compound & symmetry & system & method & remark & net spin moment [Bohr magnetons per atom] & measured \\
\hline
RhLa$_{4}$Te$_{3}$ & P2/c, monoclinic & - & r²SCAN+rVV10 & - & 0.12 & - \\
Ti$_{4}$BCl$_{6}$ & P$\bar{4}$2$_{1}$m, tetragonal & - & r²SCAN+U & - & 0.00 & - \\
CuBa$_{2}$TeO$_{6}$ & C2/m, monoclinic & - & HSE06+D3 & in its own antiferromagnetic order & 0.00 & - \\
Zn7Be24GeTe32 & R3m & - & r²SCANh & - & 0.00 & - \\
tetragonal spinel zinc manganese oxide & - & - & vdW-DF2 & in its own antiferromagnetic order & 0.00 & - \\
FeLuNO & P4/mmm, tetragonal & - & HSE & - & 1.00 & - \\
In$_{2}$MnSe$_{2}$S$_{2}$ & R3m, rhombohedral & - & r²SCAN+rVV10 & - & 0.00 & - \\
GaNiPtCo & P4/nmm, tetragonal & - & PBEsol+SOC & - & 0.42 & - \\
W$_{3}$Mg$_{2}$O$_{8}$ & P6$_{3}$mc, hexagonal & - & r²SCAN+U & - & 0.00 & - \\
Cu$_{2}$Ni$_{3}$Co(110) surface & P4mm, tetragonal & d$_{slab}$ = 7.0 Å & HSE & doubtful: the cells may be in different spin or electronic states, so their differences needn't come from the stated change & 0.75 & - \\
Fe$_{2}$MgY & P4mm, tetragonal & - & r²SCAN & the magnetic order is undecided & 1.34 & - \\
PuBa$_{2}$RbI$_{8}$ & P2/m, monoclinic & - & r²SCAN+U & - & 0.42 & - \\
Cd$_{2}$Rb$_{3}$O$_{4}$ & C2/m, monoclinic & - & r²SCAN & - & 0.11 & - \\
GdBaSi$_{4}$N$_{7}$ & P6$_{3}$mc, hexagonal & - & r²SCAN & - & 0.54 & - \\
K2Li2NpS4 & C2/m & - & r²SCAN & - & 0.33 & - \\
V$_{2}$NpNa$_{3}$S$_{6}$ & C2/m, monoclinic & - & r²SCAN & - & 0.67 & - \\
CoIrNi2Cu8 & I4/mmm & - & PBEsol+SOC & - & 0.19 & - \\
ZrAmBa$_{2}$O$_{6}$ & P4/mmm, tetragonal & - & r²SCAN & - & 0.00 & - \\
Ga$_{2}$CaSi$_{2}$As$_{2}$ & R$\bar{3}$m, rhombohedral & - & r²SCAN+rVV10 & - & 0.00 & - \\
Ni$_{3}$MnSr$_{2}$As$_{4}$ & P$\bar{4}$m2, tetragonal & - & r²SCAN & - & 0.39 & - \\
lead hafnium oxide (PbHfO$_{3}$) & R$\bar{3}$, rhombohedral & - & HSE06+D3 & - & 0.00 & - \\
Au$_{2}$Pd$_{9}$Mo & P4/mmm, tetragonal & - & r²SCAN & - & 0.00 & - \\
bismuth(III) telluride (Bi$_{2}$Te$_{3}$) & C2/m, monoclinic & - & r²SCAN+D4 & - & 0.00 & - \\
La4Cu3MoO12 & P63/mmc & - & r²SCAN+U & the magnetic order is undecided & 0.00 & - \\
CaLaCrMoO6 & Pc & - & r²SCAN+U & - & 0.10 & - \\
AgZnPS4 & I-4 & - & r²SCAN+rVV10 & - & 0.00 & - \\
RbNpGeO5 & C2/c & - & r²SCAN & - & 0.00 & - \\
Ti5Ge3 & P63/mcm & - & optB86b-vdW & - & 0.00 & - \\
MnCoNiSn & F-43m & on the lattice of MnCoNiAl & MS-PBEl & - & 1.37 & unstrained MnCoNiSn (F-43m): saturation moment per atom 1.2 μB (5 K, magnetisation isotherm to 50 kOe) \\
TiNiTe$_{2}$ & P3m1, trigonal & - & r²SCAN+rVV10 & - & 0.00 & - \\
Ti3Ta2Nb2 & C2/m & - & r²SCAN & - & 0.00 & - \\
Bi12NiO20 & C2 & - & r²SCAN+U & - & 0.12 & - \\